## CrFeMgO4 in P4122
r2SCAN+U results
C11: 315 GPa
C12: 114 GPa
C13: 147 GPa
C33: 280 GPa
C44: 102 GPa
C66: 69.4 GPa

## TlBeCl3 in C2/m
r2SCAN+rVV10 results
electron effective mass perpendicular to the bc plane: 0.37 m_0
electron effective mass along the b axis: 0.55 m_0
electron effective mass m_e* along the c direction: 1.0 m_0

## CuAuV3 in I4mm
PBEsol results
remark: doubtful
out-of-plane (c-axis) ρλ product: 14.38 10⁻¹⁶ Ω m²

## TiMgN2 in I41/amd
HSE06 results
optical permittivity ε_opt: 9.47
refractive index n: 3.08
linear birefringence: 0.154
R (below E_g): 0.259
electronic polarisability: 6.83 Å³ per formula unit

## NpK2F8 in I4/mmm
r2SCAN results
hull distance: 25 meV atom⁻¹
E_coh: 4.40 eV atom⁻¹
mass density: 3.65 g cm⁻³
ΔH_f (incl. SOC): -3.232 eV atom⁻¹

## InGeTe3 in R-3, selenium substitutional on tellurium (Se(Te)), under the most favorable growth conditions for the defect
r2SCAN+rVV10 with HSE06 band edges results
defect formation energy at the valence band maximum (q = 0): 0.06 eV

## YCuInGa4 in P4/mmm
SevenNet-0 (machine-learned potential) results
mean atomic volume: 19 Å³/atom

## amorphous Si0.38Al0.33La0.29O1.495N0.13
a learned potential results
ρ: 3.918 g cm⁻³
total atom concentration: 72.367 atoms/nm³
mean coordination of the cations: 4.994

## Zn6Au2Cu3 in Imm2
r2SCAN results
real dielectric function ε_1(633 nm): -12
imaginary part of the dielectric constant at a wavelength of 633 nm: 13

## Al3In2As2Sb3 in R3m, under biaxial strain of -1.5% in the (0001) plane
SevenNet-0 (machine-learned potential) results
mean atomic volume: 30 Å³/atom

## Ca2AlGe2 in C2/m
r2SCAN results
interband part of Im ε(ω) at a photon energy of 3 eV: 20
interband part of Im ε(ω) at a photon energy of 5 eV: 6.6

## RbO2Cl in Cmcm, under biaxial strain of +0.5% in the (001) plane
r2SCAN results
softest optical mode frequency at q = 0 (negative if unstable): 25.47 cm⁻¹
mean electronic dielectric constant ε_∞: 2.443
mean long-wavelength refractive index: 1.563

## BaLaNO in R3m, +1.5% biaxial strain in the (10-10) plane, other dimensions held
MACE-MPA-0 (machine-learned potential) results
softest optical mode frequency at q = 0 (negative if unstable): 31.08 cm⁻¹

## LiMo2O4 in Imma
r2SCAN+U results
enthalpy of formation: -2.0 eV atom⁻¹

## Hf2MnCu in P4/mmm
r2SCAN results
orbital-resolved DOS at E_F for Hf 5d (eV⁻¹ per Hf atom): 0.67
orbital-resolved DOS at E_F for Mn 3d (eV⁻¹ per Mn atom): 0.69
orbital-resolved DOS at E_F for Cu 3d (eV⁻¹ per Cu atom): 0.12

## TlAgIrF6 in C2
r2SCAN shifted to the HSE06 gap results
RI (long-wavelength limit): 1.73
optical permittivity ε_opt: 3.00
real refractive index (589 nm): 2.07
double refraction at long wavelengths: 0.129
refractive-index anisotropy at 589 nm: 0.702
optical absorption edge at 1 μm⁻¹ (direct transitions only): 2.04 eV

## Ag4SeF2 in P2/m
MS-B86bl results
remark: doubtful: it includes the strain energy of another functional's geometry
enthalpy of formation: -0.5 eV atom⁻¹

## LiNbO3-type ZnSnO3 in R3c, (11-20) surface
PBEsol results
γ_surf: 1.4 J/m2

## Rb2NiMnBr6 in Fm-3m
r2SCAN+U+rVV10 results
effective density of states in the valence band at 300 K: 3.2e+20 cm^-3
energy separation to the next valence band of the same spin: 0.00 eV
energy spacing ΔE between the α- and β-spin valence-band tops: 0.01 eV

## Na2HfTeO6 in R-3
HISS+SOC results
softest optical mode frequency at q = 0 (negative if unstable): 81.56 cm⁻¹

## Ac(OH)2Br in P21/m
r2SCAN results
Ac-site V_zz: 26.5 ×10²¹ V/m²
quadrupole asymmetry parameter for actinium: 0.22
Br-site V_zz: 4.71 ×10²¹ V/m²
quadrupole asymmetry parameter for bromine: 0.35
unsigned quadrupole coupling constant (QCC) of Br: 35.2 MHz
frequency of the uppermost Br NQR line: 17.9 MHz

## Sn6NiBa2 in P-3m1
r2SCAN results
enthalpy of formation: -0.5 eV atom⁻¹

## GdB6 in Pm-3m
r2SCAN+D4 results
Gd spin magnetic moment m_s: 6.97 μB
lab value: ordered moment = 6.9 μB (for Gd, neutron diffraction)

## β-Tm2Si2O7
r2SCAN results
ν of the strongest IR band: 911 cm⁻¹
intensity of the strongest infrared line: 2056 km/mol
summed IR intensity ΣI_IR: 8915 km/mol
highest LO frequency of the IR-active modes: 1166 cm⁻¹